Computed values

Calculations on a self-trapped hole (STH) in ordered ZnSe$_{0.25}$S$_{0.75}$ (R3m) with r²SCAN (remark: no self-trapped carrier was found) yield a trapping energy of 0.00 eV.
With PBE0, we obtain for the F–F complex (F$_{\mathrm{i}}$–F$_{\mathrm{O}}$) in InGaZnO$_{4}$ (P2/m) (modeled as an ordered alloy) a transition level above valence band (+2/+1) of 0.47 eV and a transition level above valence band (+1/0) of 0.86 eV.
With r²SCAN+rVV10, we obtain for ordered Rb$_{0.25}$K$_{0.5}$Na$_{0.25}$I (P2/m) an electron density of states mass of 0.33 m_e, an effective density of conduction states at 300 K of 4.8e+18 per cm³, a distance to the next conduction band of 0.85 eV, a hole mass of 2.4 m_e, a hole density of states mass of 3.9 m_e and an effective density of valence states at 300 K of 2e+20 per cm³.
Calculations on CaIr$_{3}$Ga$_{2}$ (P6/mmm) with r²SCAN yield a magnetic moment of 0.00 μB/atom.
Calculations on Mg$_{2}$PdO$_{4}$ (Cmmm) with GGA-PBEsol yield a transverse speed of sound in a polycrystal of 3.910 km/s and an elastic Debye temperature of 583.1 K.
With r²SCAN+rVV10, we obtain for TmBi$_{2}$O$_{4}$I (P4/mmm) a volume of 17.8 Å³/atom. In experiments on TmBi2O4I (P4/mmm), the volume is 18.01 Å³/atom (diffraction).
Calculations on Na vacancy in KNaS (Pnma) with r²SCAN with HSE06 band edges (remark: further charges may be stable) yield a zero phonon line (electron capture at charge 0) of 2.61 eV, a relaxation energy (electron capture at charge 0) of 0.60 eV, a mean phonon energy (electron capture at charge 0) of 24 meV, a lower bound on the Huang Rhys factor (electron capture at charge 0) of 25.1, a classical barrier to nonradiative capture (electron capture at charge 0) of 1.69 eV and an emission peak if radiative (electron capture at charge 0) of 2.01 eV.
With GGA-PBEsol, we obtain for TiIrGe (P$\bar{6}$m2) a volume of 14.7 Å³/atom.
Calculations on huntite-type YGa$_{3}$(BO$_{3}$)$_{4}$ with r²SCAN yield a magnetic moment of 0.00 μB/atom.
With r²SCAN+rVV10, we obtain for amorphous Ge34Te42Se24 (remark: a learned potential made the glass) a mean Born charge (Ge) of 2.15 e, a mean Born charge (Se) of -1.68 e and a mean Born charge (Te) of -0.77 e.
Calculations on InHfTe$_{2}$ (R3m) with r²SCAN+rVV10 yield a quadrupole coupling size (Hf) of 784 MHz and a highest NQR line (Hf) of 168 MHz.
Calculations on Cr replacing Mn (Cr$_{\mathrm{Mn}}$) in MnAl$_{12}$ (Im$\bar{3}$) (1 out of 4) with GGA-PBEsol yield a substitution energy of 0.37 eV.